Computed values

Measurements on Ga2CaP2 (P63/mmc) find a density of 3.853 g/cm³ (hexagonal, single crystal, 200 K, X-ray density). Ga2CaP2 (#194) was studied in r²SCAN, where its energy above hull (E_hull) equals 0.0 meV per atom, its cohesion energy equals 3.72 eV per atom and its theoretical density equals 3.83 g/cm³.
Pd3Ni3V2 (#69) was studied in PBEsol+DMFT, where its largest persistent d-electron local moment in the paramagnet equals 1.427 μB, its max. instantaneous d moment equals 2.310 μB and its m*/m_band equals 2.186.
Within r2SCAN+rVV10 with HSE06 band edges, H vacancy in C14H11LiO4 (P-1) (site 2i at 0.03 0.44 0.92) is found to have an E(+/0) - E_VBM of 0.08 eV, a donor ionization energy (+/0) of 4.36 eV, an acceptor ionization energy (0/-) of 4.23 eV and an E_CBM - E(0/-) of 0.21 eV.
Within r2SCAN+rVV10, Cs2O (0001) (R-3m)/SrO2 (001) (I4/mmm) is found to have a separation work of 0.281 J/m2, a shortest nearest-neighbour distance across the interface of 3.07 Å and an interface dipole barrier of -0.297 eV.
Within r2SCAN+rVV10, AcLaNa2S4 (#10) is found to have a nearest-neighbour bond length d(La–S) of 2.90 Å, a nearest-neighbour bond length d(Na–S) of 2.96 Å and a nearest-neighbour bond length d(Ac–S) of 2.97 Å.
FeSn (0001) (P6/mmm)/Ca5P3O12F (0001) (P6_3/m) was studied in r2SCAN+rVV10, where its shortest nearest-neighbour distance across the interface equals 2.42 Å and its interface dipole barrier equals 1.43 eV.
Within r2SCAN + spin-orbit coupling, filled skutterudite CeFe4P12 (Im-3) (remark: The undoped crystal's own electrons and holes change the coefficient by 10 μV/K or more up to 10¹⁹ per cm³ at 600 K and up to 10²⁰ at 900 K, and the second set's often at heavier doping and lower temperature too. Those values hang on the gap, and on giving electrons and holes the same relaxation time. r2SCAN usually makes a gap too narrow) is found to have an intrinsic conductivity normalised by the relaxation time τ at 300 K of 0.00082 ×10¹⁸ per Ω m s, an intrinsic conductivity normalised by the relaxation time τ at 600 K of 0.22 ×10¹⁸ per Ω m s and an intrinsic conductivity normalised by the relaxation time τ at 900 K of 1.5 ×10¹⁸ per Ω m s.
In experiments on Fe0.4Ni0.6 (alloy, Fm-3m), the saturation moment per atom is 1.5 μB (magnetisation). Within r2SCAN + spin-orbit coupling, Ni3Fe2 (#43) is found to have a magnetic polarization J (spin only) of 1.71 T.
Within r²SCAN, HfMn4Pt15 (P4/mmm) is found to have a Fermi-level density of states g(EF) in the presence of SOC of 0.73 per eV per atom and an E_coh with spin-orbit coupling of 5.43 eV per atom.
Within r2SCAN+U, MoGaO3 (#194) is found to have a max. atomic moment of 1.83 μB, a magnetization of 0.00 T and a magnetic energy difference ΔE = E_other − EFM (lowest-energy other order) of -26 meV per magnetic atom.
RhMg2 (#139) was studied in r²SCAN, where its shear modulus of elasticity equals 47.0 GPa, its Young modulus equals 116 GPa, its Poisson's ratio ν equals 0.23, its theoretical density equals 4.97 g/cm³, its modulus of hydrostatic compression equals 63.5 GPa and its A^U equals 2.0.
The (010) surface of BaMgF4 (Cmc21) was studied in r2SCAN+rVV10, where its surface energy equals 0.48 J/m2.
Within r2SCAN+rVV10, C4H5CoN9 (#14) is found to have a K0 of 27 GPa.
ZnS (110) (F-43m)/Sr2Ge (100) (Pnma), fit 2 was studied in r2SCAN+rVV10, where its separation work equals 1.01 J/m2, its shortest nearest-neighbour distance across the interface equals 2.24 Å and its interface dipole barrier equals 1.48 eV.
Within r²SCAN, Ga2Sc3 (#140) is found to have an interband contribution to ε2 at 3 eV of 11 and an interband contribution to ε2 at 5 eV of 8.7.
Within r²SCAN, Mg3PdIr2 (#65) is found to have a lowest Γ-point phonon frequency excluding acoustic modes (imaginary reported as negative) of 61.80 1/cm.
Within r2SCAN+rVV10 shifted to the HSE06 gap, PbHCl3 (#2) is found to have an E_onset (direct absorption, α = 1/μm) of 4.93 eV, a theoretical absorption onset relative to the band gap of 0.22 eV, an E_onset (direct absorption, α = 10/μm) of 5.14 eV, a direct absorption coefficient at 589 nm of 0.00 per μm and a maximum theoretical PV efficiency for a 0.5-micrometer-thick absorber (direct absorption only) of 0.0 %.
Within r²SCAN, In3Pd2Mg (#63) is found to have a K0 of 72 GPa.
SnY2Rb2S6 (#12) was studied in r2SCAN+rVV10, where its per-atom electron population of the occupied S(3p) states equals 4.9 and its centroid of the occupied S 3p PDOS (E_VBM = 0) equals -1.37 eV.
H at an interstitial site (H(i)) in BT4 (#59) was studied in HSE, where its emission bandwidth at 300 K for hole capture by a center of charge 0 equals 0.72 eV.
C8H26Br6O4S4Te (#2) was studied in r2SCAN+rVV10, where its per-atom electron population of the occupied C(2p) states equals 3.4, its centroid of the occupied C 2p PDOS (E_VBM = 0) equals -5.24 eV, its per-atom electron population of the occupied H(1s) states equals 0.6, its centroid of the occupied H 1s PDOS (E_VBM = 0) equals -5.53 eV, its per-atom electron population of the occupied O(2p) states equals 4.8 and its centroid of the occupied O 2p PDOS (E_VBM = 0) equals -3.94 eV.
The (100) surface of CrP (I41md) (9.0 Å film) was studied in GGA-PBEsol (remark: doubtful), where its nearest-neighbor distance averaged over all atoms equals 2.285 Å, its vertical distance between the film's topmost and bottommost nuclei equals 7.775 Å and its minimum atomic pair distance r_min equals 2.252 Å.
Within r²SCAN, BaGaAsF (P4/nmm) is found to have a heat of formation of -1.98 eV per atom.
Within PBEsol+DMFT, Mn2CoFe3 (#12) is found to have a largest persistent d-electron local moment in the paramagnet of 0.933 μB, a max. instantaneous d moment of 2.264 μB and a m*/m_band of 2.010.